Task: estimate the PET-MAD-S 1.6 (machine-learned potential) result for BaHfN2 (space group I-42d).
Answer: energy of formation -1.54 eV/atom

Task: estimate the PET-OMAD-S (machine-learned potential) result for Mo<sub>2</sub>Ti<sub>3</sub>Nb<sub>4</sub> (space group P-3m1).
Answer: energy of formation -0.05 eV/atom

Task: estimate the r²SCAN+rVV10 result for PaLiNaI<sub>6</sub> (space group P-31c).
Answer: energy of formation -1.26 eV/atom

Q: What does r²SCAN+U give for Fe2Ti3P6O24Te (space group P1)?
A: The energy of formation is -2.46 eV/atom.

Task: estimate the r²SCAN+rVV10 result for Hg<sub>3</sub>K<sub>2</sub>Ge<sub>2</sub>Se<sub>8</sub> (space group Aea2).
Answer: energy of formation -0.60 eV/atom

Q: What does r²SCAN+rVV10 give for Rb4FeS4 (space group P42/nmc)?
A: The energy of formation is -1.10 eV/atom.

Q: What does r2SCAN give for Ga<sub>9</sub>Cu<sub>11</sub> (space group P2/m)?
A: The energy of formation is -0.12 eV/atom.

Q: What does RPBE give for InYBa<sub>2</sub>Se<sub>5</sub> (space group Cmc2<sub>1</sub>)?
A: The energy of formation is -1.60 eV/atom.

Task: estimate the r2SCAN result for Zn<sub>5</sub>Ho<sub>4</sub>Ge<sub>6</sub> (space group Cmc2<sub>1</sub>).
Answer: energy of formation -0.64 eV/atom

Q: What does TM give for Bi<sub>3</sub>Sc<sub>4</sub>Te (space group Cmmm) (remark: doubtful: it includes the strain energy of another functional's geometry)?
A: The energy of formation is -0.84 eV/atom.

Q: What does r²SCAN+rVV10 give for AlV2Te4 (space group Fd-3m)?
A: The energy of formation is -0.55 eV/atom.

Q: What does r²SCAN+rVV10 give for AuBa<sub>8</sub>Sb<sub>5</sub> (space group I-4)?
A: The energy of formation is -1.26 eV/atom.

Q: What does r2SCAN give for Au<sub>6</sub>Pt<sub>2</sub>Mn (space group C2/m)?
A: The energy of formation is -0.14 eV/atom.

Task: estimate the MS2 result for ZnNa<sub>2</sub>Ge<sub>2</sub>Se<sub>6</sub> (space group I4/mcm).
Answer: energy of formation -0.66 eV/atom

Q: What does r²SCAN+rVV10 give for Nb<sub>2</sub>AgTe<sub>4</sub> (space group Pm)?
A: The energy of formation is -0.45 eV/atom.

Q: What does SevenNet-l3i5 (machine-learned potential) give for Sc<sub>2</sub>Ca<sub>6</sub>O (space group Fm-3m)?
A: The energy of formation is -0.47 eV/atom.

Task: estimate the PBEsol result for Ir<sub>2</sub>Sc<sub>4</sub>Li (space group R-3m).
Answer: energy of formation -0.65 eV/atom

Task: estimate the LDA result for HfPd (space group Pm-3m).
Answer: energy of formation -0.63 eV/atom
Experiment gives HfPd (Cmcm) a formation enthalpy of -134.8 kJ/mol (high-temperature mixing calorimetry at 1400 K).

Task: estimate the PET-MAD-S 1.6+D3(BJ) (machine-learned potential) result for SnCsSe<sub>3</sub> (space group P-1).
Answer: energy of formation -0.83 eV/atom

Task: estimate the r2SCAN result for Al<sub>3</sub>Fe<sub>2</sub>La (space group P6/mmm).
Answer: energy of formation -0.27 eV/atom

Task: estimate the r2SCAN result for Zn<sub>2</sub>Se<sub>2</sub>O<sub>7</sub> (space group P1).
Answer: energy of formation -1.06 eV/atom

Task: estimate the r²SCAN+rVV10 result for Sc<sub>3</sub>Te<sub>2</sub>S<sub>2</sub> (space group C2/m).
Answer: energy of formation -1.81 eV/atom

Task: estimate the r2SCAN result for LaRhAu2 (space group P4/mmm).
Answer: energy of formation -0.59 eV/atom

Q: What does r²SCAN+rVV10 give for AgTl<sub>2</sub>BrCl<sub>2</sub> (space group Cmcm)?
A: The energy of formation is -0.86 eV/atom.

Q: What does r²SCAN+rVV10 give for MnTe5 (space group Cmmm)?
A: The energy of formation is -0.15 eV/atom.

Q: What does r2SCAN give for Cu2CdO4 (space group I41/a)?
A: The energy of formation is -0.87 eV/atom.

Task: estimate the r²SCAN+rVV10 result for Co2Zn (space group P-3m1).
Answer: energy of formation 0.03 eV/atom

Q: What does r2SCAN give for Cu<sub>13</sub>Ni<sub>3</sub> (space group C2/m)?
A: The energy of formation is 0.01 eV/atom.

Q: What does SCAN+rVV10 give for Cu10AlPt (space group P-62m)?
A: The energy of formation is -0.14 eV/atom.

Task: estimate the HSE06 result for Ti<sub>2</sub>SeS (space group P-3m1) (remark: doubtful: it includes the strain energy of another functional's geometry).
Answer: energy of formation -1.35 eV/atom

Task: estimate the r²SCAN+U result for V<sub>4</sub>ZnMgO<sub>10</sub> (space group Amm2).
Answer: energy of formation -2.45 eV/atom

Task: estimate the r2SCAN result for Pd<sub>4</sub>Li<sub>3</sub>As (space group I4/mmm).
Answer: energy of formation -0.50 eV/atom